First-principles data

## RaSnF6 (No. 148), at a pressure of 12 GPa
HSE06+BSE results
ground-state direct-exciton binding energy: 1.629 eV
energy of the first bright exciton: 6.506 eV
n(589 nm) with excitonic effects: 1.653

## PrNi5 (P6/mmm), +1.6% biaxial strain in the (0001) plane
PBEsol+DMFT results
largest screened d-shell local moment in the paramagnetic phase: 0.180 μ_B
largest equal-time local magnetic moment of any d shell: 1.030 μ_B
quasiparticle mass renormalisation: 1.780

## Ag3VO4 (C2/c), electrons
r²SCAN with spin–orbit coupling results
remark: The undoped crystal's own electrons and holes change the coefficient by 10 μV/K or more up to 10¹⁸ per cm³ at 900 K, and the second set's often at heavier doping and lower temperature too. Those values hang on the gap, and on giving electrons and holes the same relaxation time. r2SCAN usually makes a gap too narrow. HSE06 gives these bands a gap of 2.03 eV
absolute Seebeck coefficient S(T = 900 K) at doping level N = 1e+18 cm⁻³: -605 μV K⁻¹
absolute Seebeck coefficient S(T = 900 K) at doping level N = 1e+19 cm⁻³: -517 μV K⁻¹
absolute Seebeck coefficient S(T = 900 K) at doping level N = 1e+20 cm⁻³: -320 μV K⁻¹
absolute Seebeck coefficient S(T = 900 K) at doping level N = 1e+21 cm⁻³: -128 μV K⁻¹

## BaMg2Au2 (No. 139)
r2SCAN meta-GGA results
D(E) averaged from about 0.2 eV below to about 0.2 eV above E_F: 0.444 states/eV per atom
orientationally averaged unscreened plasma frequency: 4.685 eV
intraband plasma energy for polarisation parallel to the basal plane: 4.930 eV
free-carrier plasma energy in the c direction: 4.151 eV
orientation-averaged ρλ product: 16.80 10⁻¹⁶ Ω m²
in-plane ρλ product: 14.77 10⁻¹⁶ Ω m²

## CaGe(SO4)3 (No. 161)
r2SCAN meta-GGA results
one-dimensional rms displacement of Ca atoms at 298 K: 0.094 Å
one-dimensional rms displacement of Ge atoms at 298 K: 0.070 Å
one-dimensional rms displacement of S atoms at 298 K: 0.077 Å
one-dimensional rms displacement of O atoms at 298 K: 0.113 Å

## C10H10N2S6 (No. 2)
r²SCAN+rVV10 results
heat of formation: 0.01 eV per atom

## PuPt (No. 63)
DFT-LDA results
net spin moment: 2.61 μ_B/atom
measured: saturation moment per atom = 0.11 μB (magnetisation)

## CdGdNiGe2 (F222)
r2SCAN meta-GGA results
calculated band gap E_g: 0.00 eV

## Ba2RuO2Se2 (No. 12), (001) surface plane, BaSe termination above O
r2SCAN meta-GGA results
shift of the outer Se atoms toward the vacuum, relative to the slab midplane: 0.01 Å
shift of the outer Ba atoms toward the vacuum, relative to the slab midplane: -0.09 Å

## Cs2YbCl4 (No. 139)
r²SCAN with spin–orbit coupling results
remark: The undoped crystal's own electrons and holes change the coefficient by 10 μV/K or more up to 10¹⁹ per cm³ at 300 K, up to 10²¹ at 600 K and up to 10²¹ at 900 K, and the second set's often at heavier doping and lower temperature too. Those values, of which some even have their sign reversed, hang on the gap, and on giving electrons and holes the same relaxation time. r2SCAN usually makes a gap too narrow; The holes are so heavy that they may hop rather than move in bands, which the calculation assumes
electrical conductivity per relaxation time σ/τ of the undoped material at 300 K: 0.023 ×10¹⁸ per Ω m s
electrical conductivity per relaxation time σ/τ of the undoped material at 600 K: 1.1 ×10¹⁸ per Ω m s
electrical conductivity per relaxation time σ/τ of the undoped material at 900 K: 4.1 ×10¹⁸ per Ω m s

## Ta3Ru8Al5 (No. 139), neutral Ta monovacancy
r2SCAN meta-GGA results
change in net spin moment caused by a single vacancy: 0.00 μ_B

## MgP2 (P43212), electrons
r²SCAN with spin–orbit coupling results
absolute Seebeck coefficient S(T = 600 K) at doping level N = 1e+18 cm⁻³: -604 μV K⁻¹
absolute Seebeck coefficient S(T = 600 K) at doping level N = 1e+19 cm⁻³: -406 μV K⁻¹
absolute Seebeck coefficient S(T = 600 K) at doping level N = 1e+20 cm⁻³: -213 μV K⁻¹
absolute Seebeck coefficient S(T = 600 K) at doping level N = 1e+21 cm⁻³: -72 μV K⁻¹